Computed values

With r²SCAN, we obtain for K4Mo14N21 (P-6) an average volume per atom of 12.4 Å³/atom. With r2SCAN+U+rVV10, we obtain for Fr2VBr6 (I4/mmm) an average volume per atom of 34.1 Å³/atom. With revPBE+D3, we obtain for Cd4P2I3 (Pbca) an average volume per atom of 28.1 Å³/atom. Experimentally, Cd4P2I3 (Pbca) has a volume of 28.83 Å³/atom (diffraction). With r²SCAN, we obtain for NaAlP2S6 (Fdd2) an average volume per atom of 23.5 Å³/atom. Calculations on LaCuGe (P63/mmc) with r²SCAN yield an average volume per atom of 22.0 Å³/atom. Calculations on WRu3CoSi5 (P4mm) (+1.2% biaxial strain in the (001) plane) with PBEsol yield an average volume per atom of 12.5 Å³/atom. With r²SCAN, we obtain for LaYPdCu (Amm2) an average volume per atom of 23.7 Å³/atom. With r2SCAN-L, we obtain for Ca2HgO2Cl2 (C2/m) an average volume per atom of 20.8 Å³/atom. Calculations on Nb2CoGa3 (P63/mmc) with r²SCAN yield an average volume per atom of 14.6 Å³/atom. Calculations on LiZrPtIn (F-43m) with AM05 yield an average volume per atom of 17.0 Å³/atom. With r²SCAN, we obtain for SrCaAgMg (Pm) (1/1 superlattice) an average volume per atom of 32.7 Å³/atom. Calculations on RbHf4N5 (P63mc) with r²SCAN yield an average volume per atom of 13.3 Å³/atom.